Task: estimate the r2SCAN result for PbCuAg2Te4 (I-42m, no. 121).
Answer: calculated density 6.527 g/cm³, avg. NN distance r_NN 2.652 Å, unit-cell edge length a 6.256 Å, c-axis lattice parameter 12.96 Å and average of the 4 shortest interatomic distances from the Cu site 2.556 Å

Q: What does mBEEF give for the (1 0 0) SnPdRh2 surface (I4/mmm, no. 139) (6.1 Å thick)?
A: The vacuum work function is 4.80 eV.

Task: estimate the r2SCAN result for Zr5In3 (Fmmm).
Answer: worst-axis resistivity scaling figure of merit ρ_0 × λ 36.6 ×10⁻¹⁶ Ω m²

Q: What does r2SCAN+rVV10 give for C12H14O4Zn (Cc, no. 9)?
A: The electron effective mass at 17° from [101] is 2.2 m0 and the electron effective mass in a direction tilted 23 degrees from the c axis is 6.3 m0.

Task: estimate the r2SCAN+rVV10 result for KLiIrCl6 (P-31c).
Answer: magnetic moment per atom 0.11 μB/atom

Q: What does r2SCAN give for CuCa3Sr (Pm-3m, no. 221)?
A: The calculated bandgap energy is 0.00 eV.

Q: What does HSE06 give for ULiRbCl6 (P-31c, no. 163)?
A: The calculated bandgap energy is 3.31 eV.

Q: What does r2SCAN give for Al3Ga4AgSr2 (P-4m2, no. 115)?
A: The mean interband ε″ (800–2500 nm) is 25.

Task: estimate the r2SCAN result for the (10-10) GaLaTeO6 surface (P-31c, no. 163) (terminated by Ga (out of GaTe), with a half-occupied layer of O, a half-occupied layer of O, Te (out of GaTe) and La2O4 beneath, from the bulk band edges).
Answer: surface ionization potential 7.30 eV

Task: estimate the r2SCAN+U result for BaFe2O4 (Cmc21).
Answer: V/N 15.6 Å³/atom
As measured, it has a volume of 15.47 Å³/atom (diffraction).

Q: What does r2SCAN with HSE06 band edges give for interstitial O in Li3BO3 (P21/c) (in the growth that favours it most) (remark: further charges may be stable)?
A: The defect formation enthalpy with the Fermi energy at midgap is 1.71 eV.

Task: estimate the r2SCAN result for PtSc (Cmcm, no. 63).
Answer: ħω_p 4.27 eV, rms band velocity at the Fermi level 4.78 ×10⁵ m/s, bulk resistivity × electron mean free path 14.2 ×10⁻¹⁶ Ω m², lowest Drude plasma frequency 2.70 eV, plasma frequency along the direction where it is highest 5.53 eV and resistivity–mean free path product along the best axis 9.55 ×10⁻¹⁶ Ω m²

Q: What does r2SCAN give for Sn3Pd2CoMg3 (P-62m, no. 189)?
A: The elastic constant C11 is 167 GPa, the elastic constant C12 is 74.7 GPa, the elastic constant C13 is 66.1 GPa, the elastic constant C33 is 106 GPa and the elastic constant C44 is 40.3 GPa.

Q: What does r2SCAN give for TiOsIrAl (F-43m)?
A: The V/N is 14.0 Å³/atom.

Task: estimate the r2SCAN with HSE06 band edges result for a hydrogen substitutional on oxygen in cubic yttrium oxide (Ia-3, no. 206).
Answer: number of unpaired electrons (q = +1) 0.00, number of unpaired electrons (q = 0) 1 and number of unpaired electrons (q = -1) 0.00

Q: What does r2SCAN+rVV10 give for ScCeNa2Se4 (P2/m, no. 10)?
A: The μ_0M is 0.058 T.